DFT results

compound  symmetry  system  expt.  method  remark  result
CaAl2Ge2  P-3m1  -  -  DFT-PBEsol  doubtful  phonon resistivity ρph perpendicular to c at room temperature 44.75 μΩ cm; phonon-limited resistivity along the c axis at room temperature 91.85 μΩ cm; electron-phonon mass enhancement parameter λ 0.195; electron MFP at room temperature 14.62 nm
Li5Cd2  R-3m  -  -  DFT-PBEsol  -  phonon resistivity ρph perpendicular to c at room temperature 17.66 μΩ cm; phonon-limited resistivity along the c axis at room temperature 14.14 μΩ cm; electron-phonon mass enhancement parameter λ 0.571; electron MFP at room temperature 6.671 nm
AlB2-type niobium diboride  P6/mmm  -  resistivity = 32 μΩ cm (hexagonal), resistivity = 12 μΩ cm (295 K, handbook value), electron–phonon coupling constant = 0.36 (polycrystal, by McMillan's formula, McMillan formula from calorimetric Tc and Debye temperature)  DFT-PBEsol  -  phonon resistivity ρph perpendicular to c at room temperature 8.628 μΩ cm; phonon-limited resistivity along the c axis at room temperature 8.404 μΩ cm; electron-phonon mass enhancement parameter λ 0.687; electron MFP at room temperature 7.683 nm
Pt2Ga3  P-3m1  -  -  DFT-PBEsol  -  phonon resistivity ρph perpendicular to c at room temperature 12.91 μΩ cm; phonon-limited resistivity along the c axis at room temperature 26.09 μΩ cm; electron-phonon mass enhancement parameter λ 0.359; electron MFP at room temperature 11.68 nm
PtCuAl3  P3m1  on the lattice of NiCuAl3  -  DFT-PBEsol  -  phonon resistivity ρph perpendicular to c at room temperature 6.345 μΩ cm; phonon-limited resistivity along the c axis at room temperature 8.091 μΩ cm; electron-phonon mass enhancement parameter λ 0.185; electron MFP at room temperature 23.43 nm
δ-Al3Ni2  P-3m1  at 6 GPa  -  DFT-PBEsol  -  phonon resistivity ρph perpendicular to c at room temperature 4.225 μΩ cm; phonon-limited resistivity along the c axis at room temperature 5.904 μΩ cm; electron-phonon mass enhancement parameter λ 0.129; electron MFP at room temperature 30.91 nm
HfNb3N4  P-6m2  on the lattice of HfZr3N4  -  DFT-PBEsol  doubtful  phonon resistivity ρph perpendicular to c at room temperature 52.03 μΩ cm; phonon-limited resistivity along the c axis at room temperature 221.5 μΩ cm; electron-phonon mass enhancement parameter λ 0.679; electron MFP at room temperature 3.465 nm
AlB2-type MgB2  P6/mmm  -  resistivity = 16 μΩ cm (single crystal, 270 K, approximate), resistivity = 14.4 μΩ cm (polycrystal, 300 K, fully dense, minor MgO, four-probe), electron–phonon coupling constant = 0.89 (polycrystal, 87.7% dense, by McMillan's formula, McMillan formula with Tc = 39 K)  DFT-PBEsol  doubtful  phonon resistivity ρph perpendicular to c at room temperature 6.005 μΩ cm; phonon-limited resistivity along the c axis at room temperature 5.633 μΩ cm; electron-phonon mass enhancement parameter λ 0.599
epsilon-zirconium dihydride  I4/mmm  -  -  DFT-PBEsol  -  phonon resistivity ρph perpendicular to c at room temperature 12.88 μΩ cm; phonon-limited resistivity along the c axis at room temperature 12.26 μΩ cm; electron-phonon mass enhancement parameter λ 0.185; electron MFP at room temperature 16.53 nm
CaCu2Si2  I4/mmm  -  -  DFT-PBEsol  -  phonon resistivity ρph perpendicular to c at room temperature 9.629 μΩ cm; phonon-limited resistivity along the c axis at room temperature 6.701 μΩ cm; electron-phonon mass enhancement parameter λ 0.261; electron MFP at room temperature 14.87 nm
GeP3  R-3m  on the lattice of SnP3  -  DFT-PBEsol  -  phonon resistivity ρph perpendicular to c at room temperature 50.44 μΩ cm; phonon-limited resistivity along the c axis at room temperature 27.59 μΩ cm; electron-phonon mass enhancement parameter λ 0.548; electron MFP at room temperature 6.715 nm
ε-hafnium dihydride  -  +1.6% biaxial strain in the (001) plane, other dimensions held  -  DFT-PBEsol  -  phonon resistivity ρph perpendicular to c at room temperature 11.92 μΩ cm; phonon-limited resistivity along the c axis at room temperature 11.97 μΩ cm; electron-phonon mass enhancement parameter λ 0.195; electron MFP at room temperature 17.48 nm
NbW  P4/mmm  3 + 3 superlattice  -  DFT-PBEsol  -  phonon resistivity ρph perpendicular to c at room temperature 5.721 μΩ cm; phonon-limited resistivity along the c axis at room temperature 8.964 μΩ cm; electron-phonon mass enhancement parameter λ 0.293; electron MFP at room temperature 12.91 nm
RuRhAl2  P4/mmm  1 + 1 superlattice  -  DFT-r2SCAN  -  phonon resistivity ρph perpendicular to c at room temperature 5.870 μΩ cm; phonon-limited resistivity along the c axis at room temperature 4.558 μΩ cm; electron-phonon mass enhancement parameter λ 0.198; electron MFP at room temperature 23.29 nm
lutetium nickel borocarbide  I4/mmm  -  resistivity = 46.8 μΩ cm (single crystal, in the basal plane, 295 K, in-plane resistivity), resistivity = 36 μΩ cm (single crystal, 300 K, dc transport), electron–phonon coupling constant = 1.14 (single crystal, by McMillan's formula, from Tc and the Debye temperature)  DFT-PBEsol  -  phonon resistivity ρph perpendicular to c at room temperature 38.25 μΩ cm; phonon-limited resistivity along the c axis at room temperature 41.76 μΩ cm; electron-phonon mass enhancement parameter λ 0.910; electron MFP at room temperature 3.270 nm
hcp Mg  P63/mmc  -  resistivity = 4.5 μΩ cm (hcp, in the basal plane, 293 K), resistivity = 3.85 μΩ cm (single crystal, along c, 298 K), electron–phonon coupling constant = 0.29 (hcp, tunnelling, proximity tunnel effect)  DFT-r2SCAN  -  phonon resistivity ρph perpendicular to c at room temperature 4.398 μΩ cm; phonon-limited resistivity along the c axis at room temperature 3.717 μΩ cm; electron-phonon mass enhancement parameter λ 0.230; electron MFP at room temperature 26.91 nm
hcp silver  -  -  Ag (Fm-3m): resistivity = 1.6 μΩ cm (bulk), electron–phonon coupling constant = 0.1 (point-contact (transport-like) lambda, free-electron model, point-contact spectroscopy); Ag (fcc, Fm-3m): resistivity = 1.6 μΩ cm (293 K)  DFT-r2SCAN  -  phonon resistivity ρph perpendicular to c at room temperature 1.911 μΩ cm; phonon-limited resistivity along the c axis at room temperature 1.928 μΩ cm; electron-phonon mass enhancement parameter λ 0.148; electron MFP at room temperature 45.85 nm
Ti2Ag  I4/mmm  +1.5% biaxial strain in the (001) plane  -  DFT-PBEsol  -  phonon resistivity ρph perpendicular to c at room temperature 24.92 μΩ cm; phonon-limited resistivity along the c axis at room temperature 15.79 μΩ cm; electron-phonon mass enhancement parameter λ 0.273; electron MFP at room temperature 7.828 nm
CoAgAl3  P3m1  on the lattice of CoCuAl3  -  DFT-PBEsol  -  phonon resistivity ρph perpendicular to c at room temperature 5.288 μΩ cm; phonon-limited resistivity along the c axis at room temperature 8.369 μΩ cm; electron-phonon mass enhancement parameter λ 0.129; electron MFP at room temperature 27.95 nm
TaNbC2  P4/nmm  2 + 2 superlattice  -  DFT-PBEsol  -  phonon resistivity ρph perpendicular to c at room temperature 16.95 μΩ cm; phonon-limited resistivity along the c axis at room temperature 19.64 μΩ cm; electron-phonon mass enhancement parameter λ 0.814; electron MFP at room temperature 4.234 nm
B11 ZrAg  P4/nmm  -  -  DFT-r2SCAN  -  phonon resistivity ρph perpendicular to c at room temperature 15.37 μΩ cm; phonon-limited resistivity along the c axis at room temperature 18.05 μΩ cm; electron-phonon mass enhancement parameter λ 0.281; electron MFP at room temperature 8.638 nm
HfNbC2  P4/nmm  2 + 2 superlattice  -  DFT-PBEsol  -  phonon resistivity ρph perpendicular to c at room temperature 40.29 μΩ cm; phonon-limited resistivity along the c axis at room temperature 27.08 μΩ cm; electron-phonon mass enhancement parameter λ 0.817; electron MFP at room temperature 4.103 nm
hcp Zn  P63/mmc  +2.4% biaxial strain in the (0001) plane  unstrained Zn (P63/mmc): resistivity = 6 μΩ cm (along c, heading says room temperature, text says near 0 C), electron–phonon coupling constant = 0.38 (by McMillan's formula, from measured Tc with mu* = 0.13); unstrained Zn (hcp, P63/mmc): resistivity = 5.83 μΩ cm (in the basal plane, 298 K)  DFT-r2SCAN  -  phonon resistivity ρph perpendicular to c at room temperature 8.427 μΩ cm; phonon-limited resistivity along the c axis at room temperature 5.090 μΩ cm; electron-phonon mass enhancement parameter λ 0.472; electron MFP at room temperature 14.21 nm
InAlNSb  R3m  on the lattice of InGaNSb  -  DFT-PBEsol  doubtful  phonon resistivity ρph perpendicular to c at room temperature 36.08 μΩ cm; phonon-limited resistivity along the c axis at room temperature 58.97 μΩ cm; electron-phonon mass enhancement parameter λ 0.385; electron MFP at room temperature 9.358 nm